Simulation summary

We ran r2SCAN on orthorhombic NpPt (Cmcm, no. 63) and found that its density of states at the Fermi energy including spin-orbit interaction is 0.87 per eV per atom. When orthorhombic CuSn6Y2 (Cmmm, no. 65) is calculated with r2SCAN, the incompressibility is 66 GPa. When As_Zn in rhombohedral GaInO4Zn (R3m, no. 160) (in the growth that favours it most) is calculated with r2SCAN with HSE06 band edges, the formation energy (charge +3, Fermi level at VBM) is -5.76 eV. We ran HSE06 on S_i in orthorhombic Cu3PS4 (Pmn2_1, no. 31) (remark: further charges may be stable) and found that its (0/−) defect level above the top of the valence band is 1.18 eV and its (0/−) defect level below the bottom of the conduction band is 1.07 eV. We ran r2SCAN on Ca3OsO6 (P21/c) (remark: the magnetic order is undecided) and found that its magnetization M is 0.20 μB per atom. We ran rev-vdW-DF2 on Sr2Cu (Fm-3m) and found that its formation energy per atom is 0.04 eV/atom. We ran r2SCAN on ScNiAl3 (Pnma) and found that its unscreened Drude plasma energy is 3.56 eV, its smallest eigenvalue of the unscreened plasma frequency tensor is 2.24 eV, its lowest plasmon frequency is 15.74 eV, its α_s (opaque sample) is 42 %, its light transmittance τ_v of a 10 nm layer is 25 % and its spectral width of the hyperbolic regime is 0.00 eV. We ran r2SCAN+U on hexagonal Ca3Mn(SO4)2(OH)6·3H2O (P6_3/mmc, no. 194) and found that its gravimetric heat capacity at constant volume (298 K) is 0.938 J/g·K. When B4Fe3NdO12 (R32) is measured, the highest zone-centre phonon is 1302 cm⁻¹ (powder, IR absorption in KBr). When rhombohedral B4Fe3NdO12 (R32, no. 155) is calculated with r2SCAN+U (remark: without LO-TO splitting), the maximum zone-center phonon frequency (no LO-TO splitting) is 1305 cm^-1. We ran r2SCAN on orthorhombic CuGe2SiSr2 (Fmmm, no. 69) and found that its λ at the reflectance dip is 400 nm and its reflectance at the dip is 41 %. When hexagonal BaBiCu (P6_3/mmc, no. 194) (compare: mixture) is calculated with PBEsol against the same mixture relaxed again, the energy above the competing phase assemblage at the GGA-PBEsol level is 65 meV atom⁻¹. We ran r2SCAN on orthorhombic C6N9Nd (Cmcm, no. 63) (remark: 4f levels left out) and found that its convex hull distance ΔE_hull is 279 meV atom⁻¹ and its volumetric mass density is 2.43 g/cc.